DFT results

compound	space group	case	functional	remark	result	expt.
Sc<sub>3</sub>InS<sub>6</sub>	R3	T = 300 K	DFT (r2SCAN)	-	lattice thermal conductivity 2.9 W/(m K); isotopically pure lattice thermal conductivity 2.9 W/(m K); lattice thermal conductivity in 100 nm grains 1.9 W/(m K); lattice thermal diffusivity 1.6 mm²/s; isochoric heat capacity 1.75 MJ/(m³ K); heat capacity weighted anharmonic linewidth percent of frequency 2.3	-
Cs<sub>2</sub>SeF<sub>2</sub>Cl<sub>4</sub>	I4/mmm	-	DFT (r2SCAN)	-	lattice constant a 7.124 Å; lattice constant c 10.30 Å; density 3.331 g/cm³; mean distance to the nearest neighbour 2.522 Å; shortest distance from Se to its first shell of neighbours 1.916 Å; longest distance from Se to its first shell of neighbours 1.916 Å	-
ordered ZnSn<sub>0.5</sub>Ge<sub>0.5</sub>N<sub>2</sub>	I-4	-	B3LYP	-	lowest optical phonon at the zone centre (negative if imaginary) 160.2 cm⁻¹	-
NbCoSi<sub>2</sub>	P4/nmm	-	DFT (r2SCAN)	-	lowest optical phonon at the zone centre (negative if imaginary) 146.1 cm⁻¹	-
CuAu-ordered CuAlSe2	P-4m2	-	r2SCAN+rVV10 shifted to the HSE06 gap	-	theoretical onset above band gap 0.14 eV; onset of direct absorption at 10 per μm 3.77 eV; direct absorption at 589 nm 0.00 per μm; efficiency of an ideal solar cell 0.5 μm thick by direct absorption 14.6 %	-
fergusonite lanthanum niobate	-	O-site F, Wyckoff site 8f, x = 0.15, y = 0.29, z = 0.66	r2SCAN with HSE06 band edges	-	transition level above valence band (+1/0) 4.18 eV; transition level above valence band (0/-1) 4.66 eV	-
molybdenum pentoxide	I-4	-	r2SCAN+U	-	states at the Fermi level per eV per atom of its element (Mo 4d) 0.028; states at the Fermi level per eV per atom of its element (O 2p) 0.008	-
ordered Ca<sub>0.25</sub>Sr<sub>0.75</sub>S	P4/mmm	+3% biaxial strain in (100), no Poisson relaxation	DFT-LDA	-	theoretical smallest direct gap 2.236 eV	-
trirutile cobalt antimonate	-	-	hybrid DFT (HSE06)	-	spin moment of Co 2.63 μB	ordered moment 3.3 μB (powder, for Co, neutron diffraction)
TaFeB	P-62m	-	DFT (r2SCAN)	-	vibrational free energy (50 K) 59 meV/atom; vibrational free energy (100 K) 58 meV/atom; vibrational free energy (200 K) 48 meV/atom; vibrational free energy (298 K) 31 meV/atom; vibrational free energy (600 K) -60 meV/atom; vibrational free energy (1000 K) -237 meV/atom	-
zinc orthostannate	P4<sub>1</sub>22	Sn vacancy	r2SCAN with HSE06 band edges	further charges may be stable	unpaired electrons (charge -3) 1; unpaired electrons (charge -4) 0.00	-
Na<sub>4</sub>SrHg<sub>3</sub>F<sub>12</sub>	Im-3	-	hybrid DFT (HSE06)	-	theoretical least direct gap 3.98 eV; theoretical band gap with spin-orbit coupling 3.87 eV; theoretical least direct gap with spin-orbit coupling 3.90 eV	-